Calculated properties

With rVV10, we obtain for tungsten trisulphide [P$\bar{1}$, #2] a formation energy of -0.48 eV per atom.

With r2SCAN+rVV10, we obtain for Ba$_{2}$Sr$_{5}$Sb$_{3}$O$_{2}$ [I4/mmm, #139] a volume of 30.2 Å³ per atom.

Calculations on VTe2 [P-3m1] with PBEsol+DMFT at 600 K with a fixed double counting yield a magnetic ions' share of the states at the poorer edge of the gap by DMFT, taken as 0 if there is no gap or a wide band sets it of 0.00 %.

Calculations on bismuth ruthenium oxide (BiRu$_{2}$O$_{6}$) [P$\bar{3}$1m, #162] (j: 0.31, double counting: following, bands: pbesol, kelvin: 600) with PBEsol+DMFT at 600 K with J = 0.31 eV yield a magnetic ions' share of the states at the poorer edge of the gap by DMFT, taken as 0 if there is no gap or a wide band sets it of 0.00 %.

With PET-OMat-S (machine-learned potential), we obtain for the Mg-Ti-Pd-In compound MgTiPdIn [P4mm, #99] a lowest optical phonon at the zone centre (negative if imaginary) of 78.36 cm⁻¹.

Calculations on O migration by the interstitial mechanism in BN (zinc-blende, charge 0) with r2SCAN (remark: this method missed its lab check) yield a migration barrier (in all three dimensions) of 2.12 eV.

With r2SCAN, we obtain for Cs$_{5}$LiSbAs [R3m, #160] a calculated band gap of 1.16 eV.

Calculations on MgZn4S3Se2 [R3m] with LDA yield a volume of 20.6 Å³ per atom.

Calculations on C$_{18}$H$_{8}$F$_{2}$S$_{2}$ [P2$_{1}$/c, #14] with r2SCAN+rVV10 shifted to the HSE06 gap yield a refractive index at 589 nm (along b) of 1.84, a refractive index at 589 nm (at 22° from a) of 2.19 and a refractive index at 589 nm (at 24° from c) of 2.42.

Calculations on the Na-Ba-In compound Na$_{2}$Ba$_{2}$In [P4/mbm, #127] with r2SCAN yield a calculated band gap of 0.00 eV.

Calculations on the Y-Pt-Ga-Al compound YPtGa$_{2}$Al$_{4}$ [P4/mmm, #123] with MGGAC yield a density of states within about 0.4 eV of the Fermi level of 0.209 states/eV per atom.

With r2SCAN, we obtain for gold(III) phosphate [C2/c, #15] a vibrational free energy (50 K) of 90 meV/atom, a vibrational free energy (100 K) of 88 meV/atom, a vibrational free energy (200 K) of 79 meV/atom, a vibrational free energy (298 K) of 64 meV/atom, a vibrational free energy (600 K) of -14 meV/atom and a vibrational free energy (1000 K) of -168 meV/atom.

Calculations on Sr$_{2}$Fe$_{3}$O$_{3}$S$_{2}$ [Pbam, #55] with r2SCAN yield a mean phonon frequency (Sr) of 131 cm-1, a mean phonon frequency (Fe) of 170 cm-1, a mean phonon frequency (O) of 365 cm-1 and a mean phonon frequency (S) of 215 cm-1.

With r2SCAN, we obtain for AlP(110) covered by Hf$_{2}$Cu an interface energy of 0.13 J/m².

Calculations on Sn$_{2}$GeS$_{4}$ [P2$_{1}$/m, #11] with r2SCAN+rVV10 yield a calculated least direct gap with spin-orbit coupling of 1.72 eV.

With PBEsol, we obtain for AgAl4 [R-3m] (-1% uniaxial strain along [11-20]) a calculated band gap of 0.00 eV.

With r2SCAN and r2SCAN+rVV10, we obtain for barium calcium gold antimonide (BaCaAuSb) [F$\bar{4}$3m, #216] a largest Pockels coefficient of 2.93 pm/V, a largest n3r of 247 pm/V, a largest n3r over the permittivity along the field of 7.53 pm/V and a refractive index of 4.388.

Calculations on C$_{2}$H$_{7}$CuNO$_{6}$P$_{2}$ [P2$_{1}$/c, #14] with r2SCAN+rVV10 shifted to the HSE06 gap yield an onset of direct absorption at 1 per μm of 4.47 eV, a calculated onset above band gap of 0.07 eV, an onset of direct absorption at 10 per μm of 5.90 eV, a direct absorption at 589 nm of 0.00 per μm and an efficiency of an ideal solar cell 0.5 μm thick by direct absorption of 0.0 %.

Calculations on IrSiS [P2$_{1}$/c, #14] with r2SCAN yield a static dielectric constant of 16.5.

Calculations on 3C-SiC(110) covered by TiRu with r2SCAN with HSE06 band edges (remark: this method failed its lab check) yield an electron barrier of 0.08 eV and a hole barrier of 2.14 eV.

With r2SCAN, we obtain for La2Ni3AgGa4 [P-4m2] a plasma frequency of 4.12 eV, a rms Fermi velocity of 4.00 ×10⁵ m/s, a resistivity times mean free path of 12.2 ×10⁻¹⁶ Ω m², a lowest plasma frequency of 3.05 eV, a highest plasma frequency of 4.56 eV and a resistivity times mean free path along best axis of 9.70 ×10⁻¹⁶ Ω m².

With r2SCAN, we obtain for a neutral missing Ag atom (v$_\text{Ag}$) (site 1 of 2) in Pd-Ag compound PdAg$_{2}$ [Pnma, #62] (36-atom cell, Pd-rich growth conditions) a formation energy of 1.00 eV.

Calculations on CoSi$_{2}$(001)/Si$_{0.5}$Ge$_{0.5}$(001) interface with Ga substituted for Ge or Si (0.81 × 10¹⁴ atoms per square centimeter) with r2SCAN (remark: another sort of site lies lower; the contact is strongly strained; an idealized interface; this method failed its lab check) yield a segregation energy (from the interior of Si0.5Ge0.5) of -0.36 eV and a segregation energy (from the interior of CoSi2) of -0.62 eV.

Calculations on filled skutterudite CeRu4Sb12 with revPBE yield a bulk modulus of 90 GPa. In experiments on CeRu4Sb12 (Im-3), the bulk modulus is 96.6 GPa (filled skutterudite, single crystal, 4.2 K, ultrasonic phase comparison).